First-principles data

| Formula | Symmetry | Case | Theory | Result | measured |
|---|---|---|---|---|---|
| cubic zirconium mononitride | - | (001) in-plane biaxial strain of +3.6% | LDA+SOC | calculated band gap 0.00 eV | unstrained ZrN (Fm-3m): band gap = 0 eV (a metal, no gap) |
| Cu2SnBr3Cl3 | R3 | - | HSE06 | formation energy from the elements -0.73 eV/atom | - |